First-principles data

Cs$_{2}$MgGeF$_{6}$ (Fm$\bar{3}$m) was studied in r2SCAN+rVV10, where its net magnetization equals 0.00 μB/atom.

A (101)-oriented surface of anatase titanium dioxide (I4$_{1}$/amd) was studied in r²SCAN, where its E$_{surf}$ equals 0.67 J m-2. In experiments on TiO2 (anatase, I41/amd), the mean surface energy is 0.74 J/m² (anhydrous surface).

K2NiHgH6 (Fm-3m) was studied in r2SCAN+rVV10, where its density equals 4.34 g cm⁻³, its decomposition energy (negative if stable) equals 34 meV per atom and its E$_{coh}$ equals 2.37 eV per atom.

Within LDA, a freestanding sheet of tungsten disulfide (P6$_{3}$/mmc) (2 layers) is found to have a surface ionization potential (IP) of 5.38 eV. In experiments on WS2 (R3m), the surface ionisation energy is 5.74 eV (film, 1 layer).

KBrO3 (R3m) was studied in HSE06, where its calculated E$_{g}$ (direct) equals 5.60 eV, its density equals 3.10 g cm⁻³ and its decomposition energy (negative if stable) equals 210 meV per atom. Experiment gives KBrO3 (R3m) a density of 3270 kg/m³ (291 K).

Within a fit to the RPA's screening (on r2SCAN's bands), NaAsSe$_{2}$ (Cc) is found to have a screening parameter μ of 1.14 Å⁻¹.

Within PBE, the lutetium copper mercury selenide LuCuHgSe$_{3}$ (P6$_{3}$mc) is found to have a density of 7.40 g cm⁻³, a decomposition energy (negative if stable) of 48 meV per atom and an E$_{coh}$ of 3.43 eV per atom.

Within TPSS, the strontium palladium sulfide Sr$_{2}$PdS$_{3}$ (Immm) is found to have an E$_{form}$ of -1.51 eV per atom.

MnPtAgAl (F-43m) was studied in PBEsol, where its density of states within about 0.2 eV of the Fermi energy equals 0.456 states/eV per atom, its Fermi velocity averaged over the Fermi surface equals 6.305 10⁵ m/s, its spin polarisation near the Fermi level equals -27.21 % and its maximum spin magnetic moment on a single atom equals 3.563 μ_B.

YCo2 (I41/amd) was studied in r²SCAN, where its net magnetization equals 0.74 μB/atom. In the lab, YCo2 (amorphous) shows a saturation moment per atom of 1.07 μB (approximate, moment per Co atom).

the sodium titanium nitride NaTi$_{2}$N$_{3}$ (I4/mmm) was studied in r2SCAN, averaged at 300 K, where its average hole effective mass equals 0.66 m_0.

YZn4Al4P8 (P-3m1) was studied in r²SCAN, where its mean atomic volume equals 19.9 Å³ per atom.

Within r²SCAN, the sodium rhodium ruthenium oxide Na$_{5}$Rh$_{2}$RuO$_{8}$ (C2/m) (remark: the magnetic order is undecided) is found to have a maximum on-site magnetic moment of 1.18 μ_B, a spontaneous magnetization of 0.09 T, an absolute value of the spin polarization at E$_{F}$ of 22 % and a min(E$_{non}$-FM) − E$_{FM}$ of 0.0 meV per magnetic atom.

Within PET-OMat, quasi-harmonic to first order (on a structure that the potential relaxed and DFT didn't), PrTeBr (P4/nmm) is found to have a mean linear thermal expansivity at 300 K calculated with a machine-learned force field (MLFF) of 17.5 ppm/°C, a lattice thermal expansion coefficient (1/a)(da/dT) at 300 K with an ML potential of 18.4 ppm/°C, a linear thermal expansion coefficient along the b axis at 300 K from a machine-learned potential of 18.4 ppm/°C and an α$_{c}$ (300 K, MLIP) of 15.7 ppm/°C.

Mn4AsTe3 (P-6m2) was studied in r²SCAN, where its mean atomic volume equals 22.7 Å³ per atom.

Li3YSc2Si3 (Amm2) was studied in PBE, where its calculated energy band gap equals 0.00 eV.